{"compound": "BaSiP2", "space_group": "C2/c, No. 15", "method": "r2SCAN+rVV10", "√⟨u_a²⟩ of Ba at 298 K [Å]": 0.124, "r.m.s. amplitude of vibration of barium parallel to the b axis at 298 K [Å]": 0.124, "root mean square atomic displacement (Ba, ∥ c, 298 K) [Å]": 0.102, "√⟨u_a²⟩ of Si at 298 K [Å]": 0.084, "r.m.s. amplitude of vibration of silicon parallel to the b axis at 298 K [Å]": 0.084, "root mean square atomic displacement (Si, ∥ c, 298 K) [Å]": 0.085}
{"compound": "V12NiAl3", "space_group": "Pmmm, No. 47", "method": "r²SCAN", "volume magnetization μ_0M [T]": 0.027, "spin polarisation at the Fermi level [%]": 5}
{"compound": "Zr8Cr2FePt", "space_group": "C222, No. 21", "method": "PBEsol+DMFT", "largest persistent d-electron local moment in the paramagnet [μB]": 1.162, "maximum instantaneous local moment of a d shell [μB]": 2.357, "quasi-particle mass in units of the bare band mass": 1.356}
{"compound": "ordered ScTe0.5Se0.5", "space_group": "P63/mmc, No. 194", "method": "r²SCAN", "unscreened Drude plasma energy [eV]": 2.32, "smallest principal value of unscreened ħω_p [eV]": 1.56, "lowest-energy plasmon [eV]": 17.94, "−ε′/ε″ (633 nm)": 0.51, "absorptance averaged over the solar spectrum in the opaque limit [%]": 49, "fraction of daylight transmitted by a 10-nm-thick film [%]": 54}
{"compound": "CaFeSi4O10", "space_group": "P4/ncc, No. 130", "method": "r2SCAN+U", "ΔE to next VB (same spin) [eV]": 0.00, "magnitude of the VBM offset between spin channels [eV]": 0.31}
{"compound": "Ca2YSnO", "space_group": "P4/mmm", "method": "r²SCAN", "real permittivity ε′ at 633 nm": 5.8, "imaginary relative permittivity (2nk) at 633 nm": 5.5}
{"compound": "Ca3Au2Zn9", "space_group": "Immm", "method": "r²SCAN", "width of the hyperbolic region [eV]": 0.00, "average interband ε₂ between 800 and 2500 nm": 51}
{"compound": "alpha-quartz SiO2", "system": "H–Mg defect pair (H_{i}–Mg_{Si})", "method": "PBE0", "remark": "the host may rearrange around Mg_Si–H_i(+1)", "E(+/0) - E_VBM [eV]": 1.97}
{"compound": "Ba2WO3F4", "space_group": "Cc", "method": "r²SCAN", "√⟨u_a²⟩ of O at 298 K [Å]": 0.112, "r.m.s. amplitude of vibration of oxygen parallel to the b axis at 298 K [Å]": 0.107, "root mean square atomic displacement (O, ∥ c, 298 K) [Å]": 0.107, "√⟨u_a²⟩ of F at 298 K [Å]": 0.127, "r.m.s. amplitude of vibration of fluorine parallel to the b axis at 298 K [Å]": 0.116, "root mean square atomic displacement (F, ∥ c, 298 K) [Å]": 0.121}
{"compound": "Cu3Zn2", "space_group": "C2/m, No. 12", "method": "r²SCAN", "atomic volume [A^3/atom]": 12}
{"compound": "Th3N4", "space_group": "R-3m, No. 166", "method": "r²SCAN", "calculated direct band gap [eV]": 2.21}
{"compound": "CuCo3Sn2S8", "space_group": "Imm2, No. 44", "system": "temperature: 300 K", "method": "r²SCAN", "phonon frequency at which cumulative κ_lat reaches 50% of the total [cm⁻¹]": 46, "phonon frequency at which cumulative κ_lat reaches 90% of the total [cm⁻¹]": 99}
{"compound": "La3Co2Sn3", "space_group": "C2/m", "method": "r²SCAN", "occupation n_5s per Sn atom": 1.4, "normalized first moment of the occupied Sn 5s projected density of states about E_F [eV]": -7.62, "occupation n_5p per Sn atom": 2.8, "normalized first moment of the occupied Sn 5p projected density of states about E_F [eV]": -2.48}
{"compound": "MgBe2Te3", "space_group": "Cc, No. 9", "system": "Be interstitial, optimal growth conditions for forming the defect", "method": "r2SCAN+rVV10 with HSE06 band edges", "remark": "further charges may be stable", "defect formation energy ΔH_D,q (q = +1, E_F = E_V) [eV]": 2.03, "defect formation energy ΔH_D,q (q = 0, E_F = E_V) [eV]": 3.73, "defect formation energy ΔH_D,q (q = -1, E_F = E_V) [eV]": 6.13, "defect formation energy ΔH_D,q (q = -2, E_F = E_V) [eV]": 8.08}
{"compound": "C15H10O2", "space_group": "P-1, No. 2", "method": "GW (G₀W₀@r2SCAN)", "calculated E_gap [eV]": 3.6}
{"compound": "ordered K0.5Na0.5GaBiSb3", "space_group": "Pmn21, No. 31", "system": "temperature: 600, bands: hse06, carriers: electrons, doping: 19", "method": "perturbation theory (r2SCAN)", "electronic contribution to the dielectric constant as entered in AMSET": 14.4}
{"compound": "ordered Sn0.125Ge0.125Si0.75", "space_group": "I-4, No. 82", "system": "under biaxial strain of -1.2% in the (100) plane", "method": "r²SCAN", "harmonic average of the effective mass of holes over crystal directions [m₀]": 0.196, "ΔE vs. the undeformed cell [meV per atom]": 3.251, "mean in-plane stress (negative in compression) [GPa]": -1.975}
{"compound": "CaWO4", "space_group": "P2/c, No. 13", "system": "under biaxial strain of +1.6% in the (100) plane", "method": "vdW-DF-cx", "atomic volume [A^3/atom]": 13, "experiment": "unstrained CaWO4 (I41/a): volume = 13.04 Å³/atom (298 K, diffraction)"}
{"compound": "ZrNbC", "space_group": "P-3m1, No. 164", "system": "(4,4) superlattice", "method": "PET-OMat-S (machine-learned potential)", "atomic volume [A^3/atom]": 16}
{"compound": "UOCl4", "space_group": "I4/m, No. 87", "method": "r2SCAN+rVV10", "Pugh's ductility index (B/G)": 1.66, "longitudinal elastic wave velocity (v_l) [km/s]": 3.06, "transverse sound velocity [km/s]": 1.77, "mean acoustic wave velocity [km/s]": 1.96, "Debye temperature θ_D [K]": 197, "minimum lattice thermal conductivity [W/m-K]": 0.42}
{"compound": "HfSe3(001) (P21/m) with a ZrCoBi(110) (F-43m) overlayer", "method": "r2SCAN+rVV10", "ideal work of separation (W_sep) [J m⁻²]": 1.64, "shortest interatomic distance across the interface [Å]": 2.32, "interface dipole potential step ΔV [eV]": -0.652}
{"compound": "amorphous Al3O3N", "system": "F on O's site", "method": "HSE06", "remark": "this method missed its lab check in oxides; a learned potential made the glass; only 3 of 6 sites gave a value", "standard deviation of the site distribution of vertical levels for the 0 to +1 transition, referenced to the valence band top [eV]": 0.44}
{"compound": "MgO", "system": "N–N defect pair (N_{O}–N_{O})", "method": "HSE06", "remark": "N_O–N_O(+4) may not be converged", "E(4+/3+) - E_VBM [eV]": 0.20, "E_CBM - E(4+/3+) [eV]": 6.34}
{"compound": "ZrTiC", "space_group": "P-62m", "method": "PBEsol+DMFT", "calculated E_gap [eV]": 0.0}
{"compound": "Al0.61Si0.39O1.7 glass", "method": "r2SCAN+rVV10", "remark": "a learned potential made the glass; this method failed its lab check; its conductivities tend to be low", "harmonic Allen-Feldman heat conductivity at room temperature [W/m-K]": 1.13, "α(300 K) [mm²/s]": 0.534}
{"compound": "D024 TiNi3", "system": "temperature: 600 K", "method": "r²SCAN", "remark": "metallic, and in good metals electrons carry most of the heat; by r2SCAN, their part is 31 W/(m K) at 300 K; the lattice part leaves out scattering by electrons, so may be too high", "κ_lat [W/m-K]": 8.3, "lattice thermal conductivity κ_l in the absence of isotopic disorder [W/m-K]": 8.7, "lattice thermal conductivity at a crystallite size of 100 nm [W/m-K]": 7.0, "phonon thermal diffusivity D_ph [mm²/s]": 2.3, "constant-volume volumetric heat capacity ρc_v [MJ/(m³ K)]": 3.56, "heat-capacity-weighted anharmonic phonon linewidth as a percentage of frequency": 0.91}
{"compound": "MgTiO3(0001) (R-3) with a BaSi2O5(100) (Pnma) overlayer", "method": "r2SCAN+rVV10", "ideal work of separation (W_sep) [J m⁻²]": 1.31, "shortest interatomic distance across the interface [Å]": 1.94, "interface dipole potential step ΔV [eV]": -1.99}
{"compound": "Rb3H2I3", "space_group": "P-1, No. 2", "method": "r2SCAN+rVV10", "average atomic basin volume of rubidium from Bader analysis [Å^3]": 30.6, "average atomic basin volume of hydrogen from Bader analysis [Å^3]": 8.7, "average atomic basin volume of iodine from Bader analysis [Å^3]": 58.7}
{"compound": "MgNiP", "space_group": "P-6m2", "method": "SevenNet-l3i5 (machine-learned potential)", "lowest optical phonon frequency at Γ (imaginary shown as negative) [cm⁻¹]": 165.1}
{"compound": "ScHf2Ir3", "space_group": "P4/mmm, No. 123", "method": "r²SCAN", "Sc-site V_zz [×10²¹ V/m²]": -0.88, "Sc-site field-gradient asymmetry parameter": 0.00, "magnitude of the Sc quadrupole coupling constant [MHz]": 4.67, "highest Sc NQR frequency [MHz]": 1.00, "Hf-site field-gradient asymmetry parameter": 0.00}
{"compound": "La2Pt3Ag3", "space_group": "Amm2, No. 38", "method": "LDA", "heat of formation [eV atom⁻¹]": -0.5}
{"compound": "NaPuWO4(SO4)", "space_group": "I-4", "method": "r²SCAN", "volume magnetization μ_0M [T]": 0.38}